First-principles data

Q: What does HSE06 with spin–orbit coupling give for an In$_x$Al$_{1-x}$Sb (x = 0.625)/Hg$_{0.125}$Zn$_{0.125}$Mg$_{0.75}$Te heterostructure on a (110) InSb substrate (remark: this method failed a lab check: barrier for electrons)?
A: The electron barrier from the first layer into the second is 0.621 eV.

Q: What does r2SCAN+rVV10 give for the ZrO$_2$(11$\bar{1}$) [P2$_1$/c]/CdO(100) [Fm$\bar{3}$m] interface?
A: The work of separation is 1.10 J/m², the shortest distance across is 2.18 Å and the interface dipole is 1.78 eV.

Q: What does DFT (r2SCAN) give for Y$_4$ZnS$_2$ (#63)?
A: The interband ε2 (0.5 eV) is 38, the interband ε2 (0.75 eV) is 33, the interband ε2 (1 eV) is 22, the interband ε2 (1.25 eV) is 16, the interband ε2 (1.5 eV) is 14 and the interband ε2 (2 eV) is 9.8.

Q: What does r2SCAN+rVV10 give for Rb$_5$InBr$_6$ (#12)?
A: The mean Bader charge (Rb) is 0.84 e, the mean Bader charge (In) is 0.72 e and the mean Bader charge (Br) is -0.82 e.

Q: What does hybrid DFT (HSE06) give for C9H6BrNO (P21/c)?
A: The calculated band gap is 3.95 eV.

Task: estimate the DFT (r2SCAN) result for the 121Sb Mössbauer parameters of Rb$_3$AcSb$_2$O$_6$ (#164).
Answer: isomer shift against InSb (Sb) 0.58 mm/s, quadrupole coupling (Sb) 13.41 mm/s, field gradient Vzz (Sb) -30.6 ×10²¹ V/m² and field gradient's asymmetry (Sb) 0.00

Q: What does PET-OMAD-S (machine-learned potential) give for SnGeSSe (#160) ((0001) in-plane biaxial strain of +4.5%)?
A: The volume is 23.3 Å³/atom.

Q: What does DFT (r2SCAN) give for Sc2AsSe (Pmmn)?
A: The states at the Fermi level is 0.37 per eV per atom.

Task: estimate the DFT (r2SCAN) result for Ca5Si3F (I4/mcm).
Answer: net moment 0.11 μB/atom

Q: What does r2SCAN+rVV10 give for CdC10N2H8I2 (Cmmm) (remark: elastically unstable)?
A: The elastic constant (C11) is 109 GPa, the elastic constant (C12) is 5.1 GPa, the elastic constant (C13) is 9.9 GPa, the elastic constant (C22) is 22.7 GPa, the elastic constant (C23) is 8.1 GPa and the elastic constant (C33) is 22.0 GPa.

Task: estimate the DFT (r2SCAN) result for Zr$_8$C$_3$ON$_3$ (#166).
Answer: absorption of a small sphere in water (400 to 700 nm) 26 μm²/μm³ and absorption of a small sphere in water (700 to 1350 nm) 6.4 μm²/μm³

Q: What does PET-OMAD-S (machine-learned potential) give for AlGa$_3$Se$_6$ (#1) (at the lattice parameters of AlGa$_3$S$_6$) (remark: without LO-TO splitting)?
A: The top optical phonon is 420 cm-1.

Task: estimate the DFT (PBEsol) result for ScTlSe2O8 (P-3m1).
Answer: energy of formation -1.37 eV/atom

Task: estimate the DFT (PBEsol) result for neutral V$_{\mathrm{P}}$ in LaPdGeP (#129) (32-atom simulation cell).
Answer: density of states within about 0.4 eV of the Fermi level 0.523 states/eV per atom

Q: What does DD-RSH-CAM give for H$_{\mathrm{i}}$ in Bi$_2$Se$_2$S (#62) (remark: further charges may be stable)?
A: The transition level above valence band (+1/-1) is 1.45 eV and the transition level below conduction band (+1/-1) is 0.02 eV.

Task: estimate the hybrid DFT (HSE06) result for Ca$_2$Ag$_3$AsO$_6$ (#12).
Answer: electronic permittivity 4.36, refractive index 2.09, birefringence 0.018, reflectance below the gap 0.124 and electronic polarisability 21.9 Å³ per formula unit

Q: What does r2SCAN+rVV10 shifted to the HSE06 gap give for Cs2KLaBr6 (P21/c)?
A: The refractive index at long wavelengths is 1.68, the electronic permittivity is 2.82, the refractive index at 589 nm is 1.71, the birefringence at long wavelengths is 0.008, the birefringence at 589 nm is 0.009 and the Abbe number is 37.

Q: What does DFT (r2SCAN) give for TaMo7 (P4/mmm)?
A: The lowest optical phonon at the zone centre (negative if imaginary) is 136.8 cm⁻¹.

Q: What does DFT (r2SCAN) give for a dilute S impurity in Ti$_2$V$_3$C$_4$ (#12)?
A: The heat of solution of S on C's site is 0.01 eV, the heat of solution of S on C's site at saturation is 2.74 eV and the change of volume by one atom of S on C's site is 9.7 Å³.

Q: What does DFT (r2SCAN) give for cubic perovskite SrFeO$_3$ ((001) in-plane biaxial strain of -1%)?
A: The volume is 11.1 Å³/atom.

Task: estimate the r2SCAN+U+rVV10 result for CsNiInCl$_6$ (#149).
Answer: electron mass (in the ab plane) 29 m_e and electron mass (along c) 50 m_e

Q: What does r2SCAN+D3(BJ) give for LuInCl$_2$Br$_4$ (#5)?
A: The energy of formation is -1.83 eV/atom.

Q: What does r2SCAN shifted to the HSE06 gap give for Pb3TeO4I2 (Amm2)?
A: The onset of direct absorption at 1 per μm is 3.04 eV, the calculated onset above band gap is 0.43 eV, the onset of direct absorption at 10 per μm is 3.61 eV, the direct absorption at 589 nm is 0.00 per μm and the efficiency of an ideal solar cell 0.5 μm thick by direct absorption is 3.6 %.

Task: estimate the LC-ωPBE result for BaIn$_2$O$_4$ (#14) (geometry optimized with r2SCAN).
Answer: calculated least direct gap 7.94 eV
In experiments on it, the band gap is 2.8 eV (monoclinic, powder, diffuse reflectance).

Task: estimate the DFT (r2SCAN) result for HfZrCu2Ga2 (Pmc21).
Answer: density 9.21 g/cm³, energy above competing phases 18 meV/atom, cohesive energy 4.73 eV/atom and states at Fermi level 0.60 per eV per atom

Q: What does r2SCAN with HSE06 band edges give for H$_{\mathrm{i}}$ in Mg$_3$ZnO$_4$ (#65) (in the growth regime where the defect forms most readily)?
A: The formation energy with Fermi level at valence band top (charge 0) is 4.25 eV and the formation energy with Fermi level at valence band top (charge -1) is 8.16 eV.

Q: What does r2SCAN shifted to the HSE06 gap with spin–orbit coupling give for SnAs4Te7 (P-3m1)?
A: The calculated onset above band gap is 0.14 eV, the onset of direct absorption at 10 per μm is 0.63 eV, the direct absorption at 589 nm is 130 per μm and the efficiency of an ideal solar cell 0.5 μm thick by direct absorption is 1.1 %.

Q: What does r2SCAN+rVV10 give for K$_2$NpGeTe$_4$ (#10)?
A: The calculated least direct gap is 0.64 eV and the calculated band gap with spin-orbit coupling is 0.56 eV.

Task: estimate the DFT (r2SCAN) result for Y$_3$Pd$_{12}$Bi (#123).
Answer: bulk modulus 140 GPa

Q: What does hybrid DFT (HSE06) give for C$_{34}$H$_{31}$NO$_2$ (#1)?
A: The calculated band gap is 4.91 eV.

Task: estimate the r2SCAN+rVV10 with HSE06 band edges result for Cr on Ge's site in Ge4Se3S (P-1) (site 2i at 0.24 0.62 0.62).
Answer: emission width at 300 K (hole capture at charge -1) 0.23 eV

Q: What does r2SCAN+rVV10 give for Mn2V3Te8 (C2/m)?
A: The site moments (Mn) is 4.03 μB.